First-principles data

formula & symmetry & system & method & remark & result & experimental value \\
\hline
O$_4$Sn$_3$ & P2$_1$/c & O monovacancy ($\mathrm{V_{O}}$), site 4e at 0.23 0.68 0.5 & HSE06 hybrid DFT & further charges may be stable & (2+/0) thermodynamic transition level above the valence band edge 0.88 eV; (2+/0) thermodynamic transition level below the conduction band edge 1.63 eV; (0/-) thermodynamic transition level above the valence band edge 2.21 eV; (0/-) thermodynamic transition level below the conduction band edge 0.30 eV & - \\
CuIrZr$_2$ & Fm$\bar{3}$m & - & r2SCAN meta-GGA & - & CIELAB lightness L* 71; CIE 1976 a* coordinate 7; yellowness (b*) 15; chroma C* 17 & - \\
Cu$_2$FeInSe$_4$ & P$\bar{4}$m2 & - & r2SCAN meta-GGA & - & site magnetic moment (max.) 3.46 μ_B; saturation magnetic polarisation J$_s$ 0.00 T; magnetic energy difference ΔE = E$_{other}$ − E$_{FM}$ (lowest-energy other order) -332 meV per magnetic atom & - \\
CCl$_2$N$_2$Sr$_2$ & C2/m & - & r2SCAN meta-GGA & - & magnetization M 0.00 μB/atom & - \\
LaMgPd$_4$Sb$_2$ & R$\bar{3}$m & - & r2SCAN meta-GGA & - & reflectance at 450 nm 39 %; reflectance at 550 nm 41 %; reflectance at 633 nm 52 %; reflectance at 650 nm 54 % & - \\
CoDyGa & Pnma & - & r2SCAN meta-GGA & - & per-atom electron population of the occupied Dy(5d) states 2.3; normalized first moment of the occupied Dy 5d projected density of states about E$_F$ -2.21 eV; per-atom electron population of the occupied Co(3d) states 7.8; normalized first moment of the occupied Co 3d projected density of states about E$_F$ -1.93 eV; per-atom electron population of the occupied Ga(4s) states 1.2; normalized first moment of the occupied Ga 4s projected density of states about E$_F$ -6.72 eV & - \\
La3Pd7As4 & C2/m & - & r2SCAN meta-GGA & - & average net Bader charge per La atom 1.65 e; average net Bader charge per Pd atom -0.36 e; average net Bader charge per As atom -0.60 e & - \\
orthorhombic SrCO$_3$ (100) deposited on tetragonal Ga$_2$Te$_5$ (101) & - & - & r2SCAN+rVV10 with HSE06 band edges & - & valence-band edge of SrCO$_3$ above that of Ga$_2$Te$_5$ -2.66 eV; conduction-band edge of SrCO$_3$ above that of Ga$_2$Te$_5$ 2.24 eV & - \\
BaLiSb & P6$_3$/mmc & - & HSE06 hybrid DFT & - & atomic volume 31.8 A^3/atom & volume = 31.22 Å³/atom (293 K, diffraction) \\
CHf$_2$S & R$\bar{3}$m & - & SevenNet-l3i5 (machine-learned potential) & - & lowest zone-center optical phonon frequency (negative if imaginary) 97.57 cm-1 & - \\
Bi$_3$Sb$_2$Te$_2$ & C2/m & - & r2SCAN+rVV10 & - & CIELAB lightness L* 81; CIE 1976 a* coordinate 1; yellowness (b*) 0.00; chroma C* 1 & - \\
Cd$_2$F$_7$Na$_2$ & Cmmm & - & HSE06 hybrid DFT & - & calculated band gap in one spin channel 6.54 eV & - \\
AlN (10$\bar{1}$0)–MoNi$_4$ interface & - & - & r2SCAN meta-GGA & - & interfacial energy per unit area (γ$_{int}$) 2.91 J/m² & - \\
AlTe$_8$Ti$_4$ & F$\bar{4}$3m & - & r2SCAN with spin–orbit coupling & - & μ$_{orb}$ of Ti (spins ∥ [1 $\bar{1}$ $\bar{1}$]) -0.002 μ_B; μ$_{orb}$ of Ti (spins ∥ [110]) -0.016 μ_B & - \\
Ge$_4$SSe$_3$ & P$\bar{1}$ & (001)-oriented surface & r2SCAN+rVV10 & - & surface ionization potential (IP) 5.03 eV & - \\
Pb4CdS5 & I4/m & (001) surface, 11.7 Å film & r2SCAN meta-GGA & - & conduction band minimum below the vacuum level 2.81 eV & - \\
O3-CrLiO$_2$ & - & at 600 K & r2SCAN+U & - & 50% thermal conductivity accumulation frequency at 100 nm grain size 184 cm-1; 90% thermal conductivity accumulation frequency at 100 nm grain size 501 cm-1 & - \\
In$_2$Se$_2$Te & I4$_1$md & Se monovacancy ($\mathrm{V_{Se}}$), in the growth that favours it most & r2SCAN+rVV10 with HSE06 band edges & - & formation energy in the -4 charge state with the Fermi level at the valence band maximum 10.46 eV & - \\
MnPd8Bi2 & Immm & - & r2SCAN meta-GGA & - & per-atom electron population of the occupied Bi(6p) states 3.1; normalized first moment of the occupied Bi 6p projected density of states about E$_F$ -4.00 eV & - \\
Sr8Rh3RuO16 & I-4 & - & r2SCAN meta-GGA & - & charge-current spin polarization P$_j$ -89 % & - \\
CaEuIn$_4$Rh$_2$ & Amm2 & - & r2SCAN meta-GGA & - & modulus of the europium nuclear quadrupole coupling e²Qq/h 211 MHz; max. NQR freq. (Eu) 58.7 MHz & - \\
Ca$_2$MnN$_2$ & C2/m & - & DFT (PBEsol) & - & lowest zone-center optical phonon frequency (negative if imaginary) 146.8 cm-1 & - \\
CHfN$_3$Nb$_3$ & P4mm & - & HSE06 hybrid DFT & doubtful: it includes the strain energy of another functional's geometry & formation energy -1.13 eV per atom & - \\
RbSb$_2$Se$_4$ & P$\bar{1}$ & - & r2SCAN+rVV10 & - & ratio of bulk modulus to shear modulus 1.90; longitudinal elastic wave velocity (v$_l$) 2.71 km s⁻¹; transverse sound velocity 1.51 km s⁻¹; average elastic wave velocity v$_m$ 1.68 km s⁻¹; characteristic Debye temperature Θ 161 K; amorphous limit of the lattice thermal conductivity 0.33 W/(m K) & - \\
B$_6$Ba$_3$F$_2$O$_{11}$ & P2$_1$ & electrons as charge carriers & r2SCAN with spin–orbit coupling & - & thermoelectric power at 600 K and a carrier density of 1e+18 cm⁻³ -535 μV K⁻¹; thermoelectric power at 600 K and a carrier density of 1e+19 cm⁻³ -338 μV K⁻¹; thermoelectric power at 600 K and a carrier density of 1e+20 cm⁻³ -156 μV K⁻¹; thermoelectric power at 600 K and a carrier density of 1e+21 cm⁻³ -45 μV K⁻¹ & - \\
trigonal Ti$_6$O (0001)/hexagonal Sr (0001) interface & - & - & r2SCAN+rVV10 & - & W$_{sep}$ 1.94 J/m²; shortest nearest-neighbor distance across the interface 3.15 Å; work function difference (Ti$_6$O minus Sr) 2.05 eV & - \\
A15 Nb$_3$Te & - & Se dopant on a Te site ($\mathrm{Se_{Te}}$), 1 in 8 & DFT (PBEsol) & - & substitution energy E$_{sub}$ 0.11 eV & - \\
Au$_2$SrYZn$_2$ & P$\bar{3}$m1 & (11$\bar{2}$0)-oriented surface, 6.8 Å film & HSE06 hybrid DFT & - & work function 3.30 eV & - \\
CaMg$_{14}$O$_{16}$Zn & Pmmm & - & r2SCAN meta-GGA & - & non-SOC r2SCAN band gap 4.27 eV & - \\
Rb2VO3 & Cmcm & - & HSE06 hybrid DFT & - & calculated min. direct gap 3.57 eV & - \\
Ba7BiS5 & Cmcm & - & HSE06 hybrid DFT & - & calculated bandgap 0.00 eV & - \\
CdO & P6$_3$mc & at 300 K & r2SCAN meta-GGA & - & a-axis κ$_{ph}$ within one 100 nm crystallite 7.6 W/(m K); κ$_L$ along b in a single 100 nm grain 7.6 W/(m K); κ$_L$ ∥ c (within one 100 nm grain) 6.7 W/(m K) & - \\